First-principles data

| Crystal | Space group | System | Method | Remark | Result | observed |
|---|---|---|---|---|---|---|
| GaPd8Si2 | No. 12 | - | DFT-r2SCAN | - | plasma energy ħω_p 4.98 eV; vF,rms 6.09 ×10⁵ m/s; ρλ 12.7 ×10⁻¹⁶ Ω m²; smallest principal plasma frequency 4.42 eV; max. plasma freq. 5.44 eV; ρλ product along the best axis 11.2 ×10⁻¹⁶ Ω m² | - |
| P3Ta2 | No. 187 | - | DFT-r2SCAN | - | mean density of states in a window of roughly ±0.2 eV centred on EF 0.612 states/eV per atom; ħω_p (directional average) 3.172 eV; bare in-plane plasma frequency ωp,ab 3.409 eV; ωp ∥ c 2.634 eV; direction-averaged ρλ 17.36 10⁻¹⁶ Ω m²; basal-plane resistivity scaling figure of merit (ρ0λ) 16.42 10⁻¹⁶ Ω m² | - |
| hexagonal WS2(0001) grown on orthorhombic YCrO3(110) | - | - | r²SCAN+rVV10 with HSE06 band edges | - | valence band offset ΔEv (positive if lower in YCrO3) 1.41 eV; conduction band offset ΔEc (positive if lower in YCrO3) -1.52 eV | - |
| C7H4Ag2O6S | P-1 | - | r²SCAN+rVV10 | - | C45 1.9 GPa; C46 0.6 GPa; C56 -1.0 GPa | - |
| HfIrTi | No. 74 | - | DFT-r2SCAN | - | electric field gradient (EFG) Vzz at hafnium nuclei 12.5 ×10²¹ V/m²; Hf NQCC (absolute value) 1018 MHz; highest Hf NQR frequency 218 MHz; electric field gradient (EFG) Vzz at titanium nuclei 3.03 ×10²¹ V/m²; asymmetry parameter η of the Ti EFG tensor 0.10 | - |
| Cd12CuGdHg2S16 | No. 121 | - | r²SCANh | - | formation energy per atom -0.82 eV atom⁻¹ | - |
| BP (boron monophosphide) | No. 187 | -3% uniaxial strain along [1-100] | r²SCAN+rVV10 | - | lowest zone-centre optic mode frequency (negative when imaginary) 38.80 cm⁻¹ | - |
| NaCl-type strontium monotelluride | - | - | BLYP | - | calculated energy band gap 2.03 eV | smallest direct gap = 3.6 eV (optical spectroscopy) |
| BaCaRuInO6 | F-43m | - | PBEsol+DMFT | not the ground state | largest screened d-shell local moment in the paramagnetic phase 2.361 Bohr magnetons; max. d-shell μ_inst 2.675 Bohr magnetons | - |
| Sc2Mg5In | Amm2 | - | DFT-r2SCAN | - | formation energy per atom -0.16 eV atom⁻¹ | - |
| CdVO3 | Pnma | - | r²SCAN+U | - | electric field gradient (EFG) Vzz at cadmium nuclei 10.1 ×10²¹ V/m²; asymmetry parameter η of the Cd EFG tensor 0.03; electric field gradient (EFG) Vzz at vanadium nuclei 9.14 ×10²¹ V/m²; asymmetry parameter η of the V EFG tensor 0.43; V NQCC (absolute value) 11.5 MHz; highest V NQR frequency 2.42 MHz | - |
| Cd3BeS4 | P-43m | - | DFT-r2SCAN | - | conduction-band Fröhlich electron–phonon coupling constant 0.630; polaron binding energy for electrons 25 meV; electron-polaron mass m_pol 0.23 m₀; average longitudinal optical (LO) phonon energy 40 meV | - |
| 2H-tungsten(IV) selenide | No. 194 | +3.6% shear strain between [11-20] and [1-100] | optB88-vdW | - | lowest zone-centre optic mode frequency (negative when imaginary) 21.36 cm⁻¹ | - |
| Hf2Pt2InSb | I-42d | - | r²SCAN + SOC | The undoped crystal's own electrons and holes change the coefficient by 10 μV/K or more up to 10¹⁸ per cm³ at 900 K, and the second set's often at heavier doping and lower temperature too. Those values hang on the gap, and on giving electrons and holes the same relaxation time. HSE06 gives these bands a gap of 1.10 eV | Seebeck coefficient S of the undoped material at 600 K 3 uV/K; Seebeck coefficient S of the undoped material at 900 K -30 uV/K | - |
| IrTi4Zn | No. 123 | - | DFT-PBEsol | - | mean density of states in a window of roughly ±0.2 eV centred on EF 0.670 states/eV per atom; VRH shear modulus G 75.68 GPa; modulus of elasticity (Hill average) 194.8 GPa; elastic modulus C11 252.1 GPa; elastic modulus C12 103.9 GPa; elastic modulus C13 125.7 GPa | - |
| CoCs2F4 | No. 139 | - | r²SCAN+U | - | E(VB) − E(VB−1) in the spin channel of the valence-band maximum 0.09 eV | - |